Simulation summary

formula & symmetry & case & theory & remark & result & experimental value \\
\hline
HfTi3Ru2 & P4/mmm & - & r²SCAN & - & unscreened Drude plasma energy 3.90 eV; smallest eigenvalue of the unscreened plasma frequency tensor 3.19 eV; lowest-energy plasmon 9.90 eV; total solar absorptance of an opaque surface 41 %; luminous transmittance T_lum for a 10 nm thin film 17 %; hyperbolic bandwidth 0.00 eV & - \\
Ti2NiAl & I4/mmm & - & r²SCAN & - & ρλ product along the least favorable axis 29.6 ×10⁻¹⁶ Ω m² & - \\
Co3In2Sn2 & Immm & (101) surface & r²SCAN & - & work function φ 4.65 eV & - \\
Cu3VS4(110)/LaCrO3(001) & - & - & r2SCAN+rVV10 & - & shortest interatomic distance across the interface 1.92 Å & - \\
Sc2Ru5SiB2 & P4/mbm & 99Ru Mössbauer resonance & r²SCAN & - & ⟨δ⟩ relative to Ru metal -0.23 mm/s & - \\
La4Ni2Cu5 & P2/m & - & r²SCAN & - & Cu 3d PDOS per atom integrated over occupied states 9.7; DOS-weighted average of E − EF over occupied Cu 3d states -3.25 eV & - \\
CoSO4·H2O & C2/c & - & r2SCAN+U & - & net magnetization 0.00 μ_B/atom & - \\
Ni2VSn (1 0 -1) & C2/m & terminated by a half-occupied layer of Ni over VSn & r²SCAN & - & γ_surf 1.83 J m-2 & - \\
CaTiSeO6 & P-31c & - & r²SCAN & - & density of states effective mass for electrons 1.5 m₀; conduction band effective density of states Nc at 300 K 4.8e+19 cm⁻³; energy separation to the next conduction band 0.00 eV; hole mass 6.0 m₀; valence-band density-of-states effective mass 10 m₀; effective density of states for holes at T = 300 K 8.5e+20 cm⁻³ & - \\
V6AuSb & Pm-3 & - & r²SCAN & - & plasma frequency ωp 1.23 eV; square root of the mean-square Fermi velocity 1.55 ×10⁵ m/s; ρ0λ product 52.8 ×10⁻¹⁶ Ω m² & - \\
BaSr2Ga3 & P-1 & - & SOGGA11 & - & formation energy from the elements -0.51 eV atom⁻¹ & - \\
KTA (KTiO(AsO4)) & - & - & GGA-PBE & - & unit-cell edge length a 13.323 Å; unit-cell parameter b 6.668 Å; length of lattice vector c 10.911 Å & a = 13.138, b = 6.582, c = 10.787 Å (diffraction, on the paper's own axes) \\
MgAuInSe3 & Cm & - & HSE06 with spin-orbit coupling where it matters, at 300 K & - & m*_DOS,h (HSE06) 1.97 m₀ & - \\
Sm(IO3)3 & P21/c & F on the O site, site 4e at 0.36 0.66 0.05 & DD-RSH-CAM & 4f levels left out & (+1/0) charge transition level above the VBM 3.39 eV; (+1/0) charge transition level below the CBM 3.07 eV; (0/−1) charge transition level above the VBM 3.94 eV; (0/−1) charge transition level below the CBM 2.52 eV & - \\
Ag3CuIn4Te8 & P-4 & positive charge carriers (holes) & r2SCAN+SOC & The undoped crystal's own electrons and holes change the coefficient by 10 μV/K or more up to 10¹⁸ per cm³ at 600 K and up to 10¹⁹ at 900 K, and the second set's often at heavier doping and lower temperature too. Those values, of which some even have their sign reversed, hang on the gap, and on giving electrons and holes the same relaxation time. r2SCAN usually makes a gap too narrow. HSE06 gives these bands a gap of 0.77 eV & thermopower at 300 K for a doping level of 1e+18 cm⁻³ 453 μV K⁻¹; thermopower at 300 K for a doping level of 1e+19 cm⁻³ 261 μV K⁻¹; thermopower at 300 K for a doping level of 1e+20 cm⁻³ 101 μV K⁻¹; thermopower at 300 K for a doping level of 1e+21 cm⁻³ 29 μV K⁻¹ & - \\
Y2Mg3Ag2 & C2/m & - & r²SCAN & - & mean Bader effective charge QB of Y 1.46 e; mean Bader effective charge QB of Mg 1.00 e; mean Bader effective charge QB of Ag -2.89 e & - \\
Ba3AuSn3 & C2/m & - & r²SCAN & - & Fermi-level density of states g(EF) in the presence of SOC 0.40 per eV per atom & - \\
ZnIn5Ga4 & C2/m & - & r²SCAN & - & Im ε_inter at ħω = 0.5 eV 275; Im ε_inter at ħω = 0.75 eV 171; Im ε_inter at ħω = 1 eV 95; Im ε_inter at ħω = 1.25 eV 58; Im ε_inter at ħω = 1.5 eV 38; Im ε_inter at ħω = 2 eV 17 & - \\
Ba3V4O13 & C2/c & positive charge carriers (holes) & r2SCAN+SOC & The holes are so heavy that they may hop rather than move in bands, which the calculation assumes & thermopower at 600 K for a doping level of 1e+18 cm⁻³ 778 μV K⁻¹; thermopower at 600 K for a doping level of 1e+19 cm⁻³ 579 μV K⁻¹; thermopower at 600 K for a doping level of 1e+20 cm⁻³ 380 μV K⁻¹; thermopower at 600 K for a doping level of 1e+21 cm⁻³ 174 μV K⁻¹ & - \\
CaPdIO6 & P-31c & - & r²SCAN & - & cell volume per atom 13.2 A^3/atom & - \\
LiYSe2 & R-3m & - & r²SCAN & - & electric field gradient Vzz at Se -0.35 ×10²¹ V/m²; asymmetry parameter of the electric field gradient at Se 0.00 & - \\
Y3Cu2Sn4 & C2/m & - & r²SCAN & - & electric field gradient Vzz at Cu 1.82 ×10²¹ V/m²; asymmetry parameter of the electric field gradient at Cu 0.92; absolute value of eQV_zz/h at the copper nucleus 9.69 MHz; max. NQR freq. (Cu) 5.48 MHz & - \\
Sr5In9 & R-3m & - & r²SCAN & - & hyperbolic bandwidth 0.00 eV; average interband contribution to Im(ε) in the 800–2500 nm range 42 & - \\
Ba3Al2As4 & Pnma & at 600 K & r2SCAN+rVV10 & - & lattice thermal conductivity along the a axis within a single 100 nm grain 0.50 W/m-K; intragranular κ_lat along the b axis (grain size 100 nm) 0.66 W/m-K; c-axis lattice thermal conductivity of a single 100 nm grain 0.55 W/m-K & - \\